First-principles data

compound	space group	system	theory	result	observed
orthorhombic intermetallic BaFeAl$_{4}$	Pmma	-	r²SCAN	resistivity times mean free path along worst axis 64.3 ×10⁻¹⁶ Ω m²	-
rhombohedral K$_{2}$LiAlH$_{6}$ (potassium lithium aluminum hydride)	R$\bar{3}$m	Mg substituting for Al, Wyckoff position 3a (0, 0, 0)	r2SCAN with HSE06 band edges	transition level above valence band (+1/-1) 1.31 eV; transition level below conduction band (+1/-1) 2.38 eV	-
monoclinic RaMnOsO$_{6}$ (radium manganese osmium oxide)	C2	-	r2SCAN+U shifted to the HSE06 gap	refractive index at long wavelengths 2.47; electronic permittivity 6.10; refractive index at 589 nm 1.87; birefringence at long wavelengths 0.454; birefringence at 589 nm 0.840; onset of direct absorption at 1 per μm 1.59 eV	-
Ni3V2O8	Cmce	-	r2SCAN+U	mean linear thermal expansion (100 K) 2.4 ppm/K; mean linear thermal expansion (200 K) 5.5 ppm/K; mean linear thermal expansion (300 K) 7.1 ppm/K; mean linear thermal expansion (400 K) 7.9 ppm/K; mean linear thermal expansion (500 K) 8.3 ppm/K; mean linear thermal expansion (700 K) 8.8 ppm/K	linear thermal expansion coefficient = 8 10⁻⁶/K (295 K)